DFT results

| Formula | Space group | System | Theory | Result | experimental value |
|---|---|---|---|---|---|
| potassium magnesium chloride | Pm-3m, cubic | - | HSE06 | calculated bandgap energy 5.8 eV | - |
| Ti3Fe2BeGe3 | Pmmn, orthorhombic | - | r²SCAN+rVV10 | largest atom-resolved magnetic moment 2.53 μ_B; magnetic polarization J 0.44 T; absolute spin polarisation at the Fermi level 5 %; magnetic energy difference ΔE = E_other − EFM (lowest-energy other order) 10 meV per magnetic atom | - |
| Sc2CS | R-3m, rhombohedral | - | r2SCAN | volume 15 Å³/atom | - |
| S–Sn complex in the 15 µm Si layer doped at 1×10¹⁴ cm⁻³ | - | - | VASP (PBE, one k-point) | energy of the first level measured from the valence-band edge 0.358 eV; depth of the last level below the conduction band edge 0.454 eV; common logarithm of the dark current -16.2 A/cm² | - |
| manganese trifluoride | C2/c, monoclinic | - | r²SCAN+U | volume 13 Å³/atom | volume 12.55 Å³/atom (diffraction) |
| YbHfO3 | R3c, rhombohedral | - | r2SCAN | mass per unit volume 10.15 g/cm^3; decomposition energy ΔEd (compound minus competing phases) 22 meV atom⁻¹; cohesive energy 6.97 eV/atom | - |
| MoAlN2 | P3m1, trigonal | - | PBEsol | lowest Γ-point phonon frequency excluding acoustic modes (imaginary reported as negative) 165.0 cm⁻¹ | - |
| Sr2ZrRuO6 | I4/m | - | HSE06 | largest on-site spin moment 1.578 μ_B | - |
| BaCaSi | P4/nmm, tetragonal | - | r2SCAN | volume 34 Å³/atom | - |
| Sm2Te3 | Pnma | temperature: 300 | Boltzmann equation in r²SCAN | orientation-averaged phonon thermal conductivity at 300 K from r²SCAN Boltzmann transport calculations 1.69 W/mK; lowest directional κL at 300 K (r2SCAN) 1.39 W/mK; maximum-to-minimum directional phonon thermal conductivity ratio at 300 K from the r²SCAN functional 1.6; average frequency-normalised phonon broadening at 300 K at the r2SCAN level 1.2 %; proportion of κL due to wave-like phonon tunnelling at 300 K (Boltzmann equation, r2SCAN) 11 % | - |
| NaLiHg2Sb2 | P-4m2, tetragonal | - | r2SCAN | calculated bandgap energy 0.0 eV | - |
| Au2PdIn | P3m1, trigonal | - | PBEsol | mass per unit volume 14.60 g/cm^3; mean nearest-neighbor separation 2.768 Å; lattice constant a 3.030 Å; unit-cell edge length c 8.799 Å; average nearest-neighbor distance at the 12-coordinate Pd site 2.891 Å | - |